First-principles data

Formula	Space group	System	Method	Remark	Result	expt.
VCrC	P3m1, no. 156	-	r2SCAN + spin-orbit coupling	-	magnetic anisotropy energy density 0.044 MJ/m³; MAE 0.0084 meV per magnetic atom	-
InAl4As4Sb	I-4m2	+2.4% biaxial strain in the (001) plane	LAK	-	electron effective mass 0.18 m_0	-
2D heterostructure SnSe2/PdSe2	-	-	r2SCAN+rVV10	-	E_b 13.9 meV/Å²; interlayer distance d 3.27 Å; dipole-induced potential step at the interface 0.0662 eV	-
YMgO	Cmce, no. 64	-	r2SCAN	-	rigidity modulus 22 GPa; Young's modulus E 59 GPa	-
Zr3O	P6322, no. 182	at 600 K	r2SCAN	-	cubic force at classical thermal amplitudes (% of harmonic) 20; percentage of the inverse lifetime of heat-carrying phonons due to four-phonon collisions 7; coherence contribution to lattice thermal conductivity in percent 2	-
MoRuCoAl9	R3	-	r2SCAN	-	magnetization M 0.12 Bohr magnetons per atom	-
YCuS2	P2/m, no. 10	-	r2SCAN	-	B/G 1.96; P-wave velocity V_P 5.21 km/s; transverse elastic wave velocity v_t 2.87 km/s; average sound speed v_avg 3.20 km/s; Θ_D 349 K; minimum lattice thermal conductivity 0.82 W m⁻¹ K⁻¹	-
magnesium triflate	R-3, no. 148	-	r2SCAN+rVV10	-	average on-site force constant of Mg 168 N/m; average on-site force constant of C 773 N/m; average on-site force constant of S 1281 N/m; average on-site force constant of O 406 N/m; average on-site force constant of F 282 N/m	-
ErCuSb2	P4/nmm, no. 129	-	r2SCAN	-	T_c (μ* = 0.10, no 4f moments) 0.50 K; T_c (μ* = 0.16, no 4f moments) 0.00 K	-
CrCuTe4	P2/m, no. 10	-	MACE-MPA-0 (machine-learned potential)	-	lowest q = 0 optical phonon frequency ν_opt (minus sign if imaginary) 46.88 1/cm	-
Ni3PtCu3	P63/m	-	r2SCAN	-	magnetization M 0.30 Bohr magnetons per atom	-
TlSbF6	R-3	-	HSE06	-	calculated minimum direct energy gap 5.63 eV	-
Mg4IrRhGe2	P-6m2	-	EV93	doubtful	electronic density of states near the Fermi level (within about 0.4 eV) 0.269 states/eV per atom	-
TmCuPb	P63mc, no. 186	-	r2SCAN	-	density of states at the Fermi energy including spin-orbit interaction 0.12 per eV per atom	-
Sc6Rh2Al	Immm, no. 71	-	r2SCAN	-	average volume per atom 20.7 Å³/atom	-
Hf4CoZn3	P4/mmm, no. 123	-	r2SCAN	-	size of the spin moment per cobalt atom with spin-orbit interaction included 1.57 μB; net spin magnetic moment including spin–orbit interaction 1.27 μB per formula unit	-
GeSiAs2	R3m, no. 160	-	HSE06	-	valence band complexity factor N_v*K* from HSE06 1.8; m_h* in the lightest direction (HSE06) 0.11 m_0; HSE06-calculated hole mass m_h along the highest-mass direction 0.76 m_0; HSE06 minimum direct VB1–VB2 splitting near the VBM 0.79 eV; assured HSE06 complexity factor for holes 1.8; assured hole DOS mass m_dh calculated with the HSE06 hybrid functional 0.39 m_0	-
Sr2Rh2Cu15	R-3m, no. 166	-	r2SCAN	-	interband ε_2 at 3 eV 11; interband ε_2 at 5 eV 4.4	-
Zr2VAgN	P4/mmm, no. 123	-	r2SCAN	-	calculated energy band gap 0.00 eV	-
In2BAl2Sb5	Imm2	-	SCAN+rVV10	doubtful: the gap is so narrow that the bands may be crossed or inverted	calculated minimum vertical band gap 0.120 eV	-
I4/m Nb5Te4(110)/R-3m NaHoS2(10-14) stack	-	-	r2SCAN+rVV10	-	shortest distance across the interface 2.76 Å; interfacial dipole shift 0.55 eV	-
YbTaO4	P2/c	(001) surface, ending in half a plane of O over O, YbTa, O and 2 O	r2SCAN	-	site-projected magnetic moment of the outermost Yb atoms 0.89 μB	-
tetragonal germanium dioxide	-	-	LDA	-	lowest q = 0 optical phonon frequency ν_opt (minus sign if imaginary) 148.7 1/cm; average electronic part of the relative permittivity 4.302; n_∞ (orientational average) 2.074; signed birefringence (n_ε − n_ω) 0.076	electronic permittivity 4.4 (along c), refractive index 2.05 (tetragonal, rutile); GeO2 (hexagonal, P3121): size of the birefringence 0.04
Pd3Fe	P63/mmc, no. 194	-	LDA	-	electronic density of states near the Fermi level (within about 0.2 eV) 0.687 states/eV per atom; spin polarization ratio near the Fermi energy -51.78 %; maximum spin magnetic moment on a single atom 3.293 μB	Pd3Fe (Cu3Au type, Pm-3m): ordered moment 3.1 μB (for Fe, atomically ordered, neutron diffraction)
Cu9Mg8Fe3Sb4O27	P1, no. 1	-	r2SCAN+U	-	density 5.18 g/cc; decomposition energy ΔE_d (compound minus competing phases) 31 meV per atom	-
SrIrFeB2	I-4m2, no. 119	-	r2SCAN	-	enthalpy of formation -0.36 eV atom⁻¹	-
RhSbS	Pmn21	-0.75% uniaxial strain along [100]	PBEsol	-	electronic density of states near the Fermi level (within about 0.2 eV) 0.056 states/eV per atom; strain energy per atom 0.472 meV per atom; uniaxial stress (+ tensile, − compressive) -0.988 GPa	-
SrAg2Al	P63/mmc, no. 194	-	r2SCAN	-	average volume per atom 24.6 Å³/atom	-
ilmenite-type zinc metastannate	-	V_{Zn}, in the growth that favours it most	r2SCAN with HSE06 band edges	-	formation energy (E_F = E_g/2) 4.06 eV	-
Na2VOF4	C2/c, no. 15	-	r2SCAN+U	-	rigidity modulus 19.1 GPa; Young's modulus E 50.3 GPa; Poisson ratio (ν) 0.32; density 3.03 g/cc; bulk modulus B 44.0 GPa; elastic anisotropy (universal index) 1.3	-
AlRuO4	P-421m, no. 113	-	r2SCAN	-	magnetization M 0.00 Bohr magnetons per atom	-
beta-gallium oxide	-	Ga_{i}–In_{Ga} center	r2SCAN	-	(+3/+1) defect level above the top of the valence band 2.64 eV	-